Computed values

formula	space group	system	theory	remark	result	experiment
Cu(111) coating on HfO₂(101) (tetragonal zirconia type)	-	-	r2SCAN+rVV10	-	interface spacing 2.00 angstrom	-
TiNa₂Cs₃P₃	Cmce	-	r2SCAN+rVV10	-	hull distance 0.0 meV per atom; atomization energy per atom 2.97 eV/atom; volumetric mass density 3.61 g/cc	-
AgCaSb	P6₃mc	-	r2SCAN + SOC	-	VB split-off energy 0.54 eV; spin splitting ΔEVB 21 meV; conduction-band spin splitting Δc 0.00 meV; SOC-induced spin-splitting parameter α (conduction band) 0.15 eV Å	-
BaSr2SnSe4	Imma	-	r2SCAN+rVV10	has imaginary modes	lowest phonon frequency ω_min (imaginary shown as negative) -46 cm⁻¹; phonon cut-off frequency ν_max 194 cm⁻¹; highest long-wavelength LO phonon frequency ωLO 194 cm⁻¹	-
FeNiAgF₆	P3̄1c	-	r2SCAN+U	-	mean Bader effective charge QB of Ag 0.86 e; mean Bader effective charge QB of Ni 1.49 e; mean Bader effective charge QB of Fe 2.12 e; mean Bader effective charge QB of F -0.74 e	-
ZrCuNaSe₂S	Cmcm	-	HSE	-	computed direct band gap 1.13 eV; computed Eg (with SOC) 1.03 eV	-
Nb₂Ta₂C₃	C2/m	-	r²SCAN	-	shear modulus G 151 GPa; modulus of elasticity in tension 382 GPa; Poisson ratio 0.26; volumetric mass density 11.1 g/cc; inverse volume compressibility 263 GPa; universal elastic anisotropy (AU) 0.22	-
C₇H₆Cl₂O₃S	P1̄	-	r2SCAN+rVV10	-	hull distance 278 meV per atom; atomization energy per atom 4.67 eV/atom; volumetric mass density 1.77 g/cc	-
SnAs₃	Pmm2	-	r²SCAN	-	formation energy from the elements 0.04 eV/atom	-
Hf4CN	I41md	-	r²SCAN	-	shear modulus G 104 GPa; modulus of elasticity in tension 265 GPa	-
P4/nmm LaOF(100) on F-43m BeS(110)	-	-	r2SCAN+rVV10 with HSE06 band edges	-	valence-band offset (LaOF minus BeS) -0.811 eV; conduction-band offset (LaOF minus BeS) 1.50 eV	-
CaCo2Ga2B	P4/mmm	-	r²SCAN	-	minimum Co–B interatomic distance 1.96 angstrom; minimum Co–Ga interatomic distance 2.44 angstrom; minimum Ca–B interatomic distance 2.76 angstrom	-
PdAgZn2	Fm-3m	-	MACE-MPA-0 (machine-learned potential)	-	formation energy from the elements -0.30 eV/atom	-
RhCu2Ga	P4/mmm	+1% uniaxial strain along [110]	r²SCAN	-	average lateral strain -0.286 %	-
KScC₂O₆	R3̄	-	r2SCAN shifted to the HSE06 gap	-	refractive index extrapolated to infinite wavelength 1.64; ion-clamped dielectric constant 2.69; n(589 nm) 1.66; zero-frequency electronic birefringence Δn(0) 0.184; Δn at 589 nm 0.194; Abbe number 50	-
Ag2CuSbS4	I-42m	-	r²SCAN	-	computed energy gap 0.00 eV	-
Al₄Ir₅V	P4/mmm	-	r²SCAN	-	C11 461 GPa; C12 115 GPa; C13 187 GPa; C33 364 GPa; C44 151 GPa; C66 138 GPa	-
CaZn2Si2	P4/nmm	-	r²SCAN	-	number of electrons in occupied 3d states per Zn atom 9.9; mean energy of the filled zinc 3d states measured from the Fermi level -8.13 eV; number of electrons in occupied 3p states per Si atom 3.8; mean energy of the filled silicon 3p states measured from the Fermi level -3.44 eV	-
SnCo₂Mn	Fm3̄m	-1.5% biaxial strain parallel to (001)	DFT-LDA	-	atomic volume 12.4 Å³/atom	unstrained SnCo2Mn (Fm-3m): volume 13.57 Å³/atom (diffraction)
Sn₂Mg₂La	I4/mmm	-	r²SCAN	-	interband ε2 at 0.5 eV 36; interband ε2 at 0.75 eV 31; interband ε2 at 1 eV 22; interband ε2 at 1.25 eV 15; interband ε2 at 1.5 eV 18; interband ε2 at 2 eV 17	-
MnCuKTe₃	P2₁/m	-	r2SCAN+rVV10	-	density of states at the Fermi energy 0.47 per eV per atom	-
cubic YPd₃(100) on a cubic ScF₃(100) substrate	-	-	r2SCAN+rVV10	this method failed a lab check: work of separation	ideal work of separation (W_sep) 0.825 J/m^2	-
NH₄NaMnP₂O₇·3H₂O	Cc	-	r2SCAN+U	-	density of states effective mass for electrons 0.50 m₀; electron effective density of states (Nc) at room temperature 9e+18 per cm³; separation between the lowest conduction band and the next one of the same spin 1.08 eV; hole effective mass mp* 25 m₀; hole density-of-states effective mass 15 m₀; valence band effective density of states Nv at room temperature 1.5e+21 per cm³	-
Cu₂Hg₀.₇₅Co₀.₂₅GeS₄	I4̄2m	random mixed crystal	r²SCAN	-	volumetric mass density 5.27 g/cc; excess volume over the linear Vegard interpolation between end members -0.1 %	-